First-principles data

## Ni21Ca2B6 (Fm-3m)
r²SCAN results
magnetization M: 0.00 μB per atom

## Fe2ZnGeN4 (I-4)
r²SCAN results
magnetization M: 0.00 μB per atom

## RhCa2O4 (I4/mmm)
LAK results
magnetization M: 0.15 μB per atom

## Heusler Co2TiSn (Fm-3m)
RPBE results
magnetization M: 0.50 μB per atom
lab value: saturation moment per atom 0.49 μB

## VTiO2 (R-3m)
r²SCAN results
magnetization M: 0.01 μB per atom

## Cu2SiO4 (P42/nnm)
r2SCAN+U results
magnetization M: 0.00 μB per atom

## Ta4GaTe4Se4 (F-43m)
r2SCAN+rVV10 results
magnetization M: 0.07 μB per atom

## Fe13Ir3 (Pm-3m)
r²SCAN results
magnetization M: 2.43 μB per atom

## CoMnW4Ti2 (P-4m2), superlattice with 1/1 periodicity
vdW-DF2 results
magnetization M: 0.07 μB per atom

## Mn2CuRb3Cl9 (C2/m)
r2SCAN+U results
magnetization M: 0.00 μB per atom

## HfZr3N4 (Pm-3m)
r2SCAN+rVV10 results
magnetization M: 0.00 μB per atom

## Ga2Ti6H (P-3m1)
r²SCAN results
magnetization M: 0.00 μB per atom

## BaFeSi4O10 (P4/ncc)
r2SCAN+U results
magnetization M: 0.25 μB per atom

## CuUSb (P63/mmc)
LDA results
magnetization M: 0.70 μB per atom

## PbAuCe (P63/mmc)
r²SCAN results
magnetization M: 0.00 μB per atom

## TlZnAsO4 (P21)
r²SCAN results
magnetization M: 0.00 μB per atom

## U2Tl3CsTe6 (C2/m)
r2SCAN+rVV10 results
magnetization M: 0.00 μB per atom

## GaPrSe2 (Pm)
HSE06 results
magnetization M: 0.50 μB per atom

## PdFeNa2F7 (Imma)
r2SCAN+U results
magnetization M: 0.27 μB per atom

## Yb2Sn2O7 (Fd-3m)
r²SCAN results
magnetization M: 0.18 μB per atom

## Ru2PtO6 (P-3m1)
r²SCAN results
magnetization M: 0.00 μB per atom

## Au5Co2U2Ge4 (I4/mmm)
r²SCAN results
magnetization M: 0.00 μB per atom

## WMn2Ca3O9 (P21/c)
r2SCAN+U results
magnetization M: 0.53 μB per atom

## Ti3IrCo2 (P4/mmm), (101) surface, 8.4 Å film
r²SCAN results
magnetization M: 0.33 μB per atom